| Element | Ionization energy (eV) |
|---|---|
| silicon (Si) | 8.15 |
| bromine (Br) | 11.81 |